Simulation summary

| formula | space group | case | experiment | functional | remark | result |
|---|---|---|---|---|---|---|
| amorphous Si90Y10 oxide | - | - | - | DFT (r2SCAN) | a learned potential made the glass | computed energy gap including band tails 5.166 eV |
| Sr2Ni16Ga | R3m, rhombohedral | - | - | DFT (r2SCAN) | - | net magnetic moment μ 0.43 μB/atom |
| K3Y3TcO8 | R-3m, rhombohedral | - | - | r2SCAN shifted to the HSE06 gap | - | direct absorption onset at α = 1 μm⁻¹ 3.74 eV; computed energy difference ΔE (absorption onset minus band gap) 0.29 eV; direct contribution to the absorption coefficient at 589 nm 0.00 per μm; ideal solar cell efficiency η (thickness L = 0.5 μm, direct absorption) 0.4 % |
| black dioptase (CuSiO3) | - | - | - | r2SCAN+U | - | formation energy -2.16 eV per atom |
| Ba2CaUO6 | P21/c | - | - | DFT (r2SCAN) | - | stiffness coefficient c44 44.6 GPa; stiffness coefficient c55 50.8 GPa; stiffness coefficient c66 41.4 GPa; stiffness coefficient c15 0.3 GPa; stiffness coefficient c25 3.3 GPa; stiffness coefficient c35 -4.6 GPa |
| TeO3 | Pnnm, orthorhombic | - | TeO3 (R-3c): volume 11.35 Å³/atom (diffraction) | optPBE-vdW | - | volume per atom 12.4 Å³/atom |
| post-perovskite Fe2O3 | Cmcm, orthorhombic | - | Fe2O3 (corundum-type alpha, R-3c): highest zone-centre phonon 614 cm⁻¹ (powder, Raman) | r2SCAN+U | without LO-TO splitting | highest Γ-point phonon frequency 625 cm-1 |
| clinopyroxene NaFeGe2O6(001) surface | - | 7.9 Å slab | - | MS1 | not the ground state | CBM depth below vacuum 6.30 eV |
| SrNiIrAs2 | I-4m2, tetragonal | - | - | DFT (r2SCAN) | - | nearest-neighbour bond length d(Ir–As) 2.42 Å; nearest-neighbour bond length d(Ni–As) 2.42 Å; nearest-neighbour bond length d(Sr–As) 3.29 Å |
| Tl5AuCl4 | I4/m | - | - | r2SCAN+rVV10 | - | average Bader volume of Tl 29.8 Å^3; average Bader volume of Au 31.8 Å^3; average Bader volume of Cl 30.6 Å^3 |
| Y4Rh3Ir | P4/mmm, tetragonal | recoil-free γ-ray resonance absorption by iridium-193 | - | DFT (r2SCAN) | - | δ(Ir) relative to metallic Ir 1.79 mm/s |
| GaHf2Te4 | C2/m, monoclinic | - | - | r2SCAN+rVV10 | - | volume per atom 30.4 Å³/atom |